Simulation summary

Q: What does HSE06, on the structure from r2SCAN+U give for Mg₂VO₃ (magnesium vanadium oxide) (Immm)?
A: The electronic permittivity is 3.68.

Task: estimate the HSE06 result for beta-MnO2 (P42/mnm).
Answer: electronic permittivity 8.50, refractive index 2.92, birefringence 0.204, reflectance below the gap 0.239 and electronic polarisability 4.73 Å³ per formula unit
Experimentally, it has a refractive index of 2.4 (pyrolusite, at 589 nm).

Task: estimate the r2SCAN and r2SCAN+rVV10 result for La3Au3Sb4 (I-43d).
Answer: electronic permittivity 22.5, ionic permittivity 5.38, refractive index 4.75, birefringence 0.000, reflectance below the gap 0.425 and electronic polarisability 54.9 Å³ per formula unit

Task: estimate the HSE06 result for CsAgAlF6 (Pnma).
Answer: electronic permittivity 2.46, refractive index 1.57, birefringence 0.181, reflectance below the gap 0.049 and electronic polarisability 10.7 Å³ per formula unit

Q: What does r2SCAN give for PtAlTaO₆ (platinum aluminum tantalum oxide) (P4₂nm)?
A: The electronic permittivity is 5.78, the ionic permittivity is 10.3, the refractive index is 2.40, the birefringence is 0.166, the reflectance below the gap is 0.170 and the electronic polarisability is 13.9 Å³ per formula unit.

Task: estimate the r2SCAN+U and HSE06 result for Li₂VO(SO₄)₂ (I4cm).
Answer: electronic permittivity 2.53, ionic permittivity 2.72, refractive index 1.59, birefringence 0.038, reflectance below the gap 0.052 and electronic polarisability 13.7 Å³ per formula unit

Q: What does r2SCAN+U and HSE06 give for Zn2Fe3VO8 (C2/m)?
A: The electronic permittivity is 4.82, the ionic permittivity is 10.1, the refractive index is 2.20, the birefringence is 0.051, the reflectance below the gap is 0.140 and the electronic polarisability is 20.1 Å³ per formula unit.

Q: What does r2SCAN and r2SCAN+rVV10 give for Cd₂SeS (P4̄m2)?
A: The electronic permittivity is 6.00, the ionic permittivity is 3.42, the refractive index is 2.45, the birefringence is 0.003, the reflectance below the gap is 0.176 and the electronic polarisability is 15.9 Å³ per formula unit.
In the lab, Cd2SeS (alloy, P63mc) shows a refractive index of 2.35 (film, transmission).

Q: What does HSE06 give for GaAlSe₃ (gallium aluminum selenide) (Cc)?
A: The electronic permittivity is 6.10, the refractive index is 2.47, the birefringence is 0.048, the reflectance below the gap is 0.179 and the electronic polarisability is 18.5 Å³ per formula unit.

Q: What does HSE06 give for Ba₃Ti₂VO₈ (barium titanium vanadium oxide) (P3̄m1)?
A: The electronic permittivity is 4.04, the refractive index is 2.01, the birefringence is 0.066, the reflectance below the gap is 0.113 and the electronic polarisability is 26.2 Å³ per formula unit.

Q: What does r2SCAN+U and HSE06 give for Ba2CaCuFe2F14 (C2/c)?
A: The electronic permittivity is 2.40, the ionic permittivity is 7.24, the refractive index is 1.55, the birefringence is 0.007, the reflectance below the gap is 0.046 and the electronic polarisability is 20.8 Å³ per formula unit.

Q: What does HSE06 give for montebrasite (LiAl(PO₄)(OH))?
A: The electronic permittivity is 2.60, the refractive index is 1.61, the birefringence is 0.029, the reflectance below the gap is 0.055 and the electronic polarisability is 6.68 Å³ per formula unit.
In the lab, it shows a refractive index of 1.636 (montebrasite, at 589 nm, greatest principal value).

Q: What does HSE06 give for PbCl2-type CaF₂?
A: The electronic permittivity is 2.25, the refractive index is 1.50, the birefringence is 0.003, the reflectance below the gap is 0.040 and the electronic polarisability is 2.58 Å³ per formula unit.
In experiments on CaF2 (Fm-3m), the electronic permittivity is 2.056 (at visible frequencies), the refractive index is 1.434 (at 589 nm) and the size of the birefringence is 0.0025 (evaporated film, from columnar microstructure, optic axis normal to film).

Q: What does HSE06 give for Ho₃CuSiS₇ (P6₃)?
A: The electronic permittivity is 6.53, the refractive index is 2.56, the birefringence is 0.046, the reflectance below the gap is 0.191 and the electronic polarisability is 36.7 Å³ per formula unit.

Q: What does r2SCAN give for Ho₃Al₅O₁₂ (holmium aluminum oxide) (Ia3̄d)?
A: The electronic permittivity is 3.40, the ionic permittivity is 7.84, the refractive index is 1.84, the birefringence is 0.000, the reflectance below the gap is 0.088 and the electronic polarisability is 22.7 Å³ per formula unit.
In experiments on Ho3Al5O12 (Ia-3d), the refractive index is 1.8567 (at 589 nm).

Q: What does r2SCAN give for BaCa2WN4 (Pmn21)?
A: The electronic permittivity is 4.83, the ionic permittivity is 6.08, the refractive index is 2.20, the birefringence is 0.045, the reflectance below the gap is 0.140 and the electronic polarisability is 19.7 Å³ per formula unit.

Q: What does HSE06 give for chalcopyrite ZnGeP₂?
A: The electronic permittivity is 9.67, the refractive index is 3.11, the birefringence is 0.036, the reflectance below the gap is 0.263 and the electronic polarisability is 14.1 Å³ per formula unit.
When ZnGeP2 (I-42d) is measured, the electronic permittivity is 10.07 (chalcopyrite), the refractive index is 3.1 (chalcopyrite, mid-infrared) and the size of the birefringence is 0.04 (at 10600 nm).

Q: What does r2SCAN+U and PBEsol+U give for CoSb₂O₄ (P4₂/m)?
A: The electronic permittivity is 5.21, the ionic permittivity is 5.24, the refractive index is 2.28, the birefringence is 0.058, the reflectance below the gap is 0.153 and the electronic polarisability is 15.2 Å³ per formula unit.

Q: What does r2SCAN give for Rb₂O₂ (rubidium oxide) (Immm)?
A: The electronic permittivity is 2.57, the ionic permittivity is 3.04, the refractive index is 1.60, the birefringence is 0.076, the reflectance below the gap is 0.054 and the electronic polarisability is 7.24 Å³ per formula unit.

Q: What does HSE06 give for LiMoS₂ (lithium molybdenum sulfide) (P1̄)?
A: The electronic permittivity is 11.4, the refractive index is 3.38, the birefringence is 1.480, the reflectance below the gap is 0.296 and the electronic polarisability is 11.4 Å³ per formula unit.

Q: What does HSE06 give for Sr₃PbNiO₆ (strontium lead nickel oxide) (R3̄c)?
A: The electronic permittivity is 4.22, the refractive index is 2.05, the birefringence is 0.201, the reflectance below the gap is 0.119 and the electronic polarisability is 19.1 Å³ per formula unit.

Task: estimate the HSE06 result for TiV₃O₈ (titanium vanadium oxide) (Cc).
Answer: electronic permittivity 5.33, refractive index 2.31, birefringence 0.094, reflectance below the gap 0.156 and electronic polarisability 19.6 Å³ per formula unit

Q: What does r2SCAN+U and HSE06 give for CsCrV₂O₇ (cesium chromium vanadium oxide) (P2/c)?
A: The electronic permittivity is 4.12, the ionic permittivity is 8.78, the refractive index is 2.03, the birefringence is 0.243, the reflectance below the gap is 0.116 and the electronic polarisability is 17.9 Å³ per formula unit.

Q: What does HSE06 give for SrZn2O3 (Immm)?
A: The electronic permittivity is 3.87, the lowest optical vibration at Γ is 94 cm⁻¹ and the highest vibration at Γ, with the longitudinal shift is 655 cm⁻¹.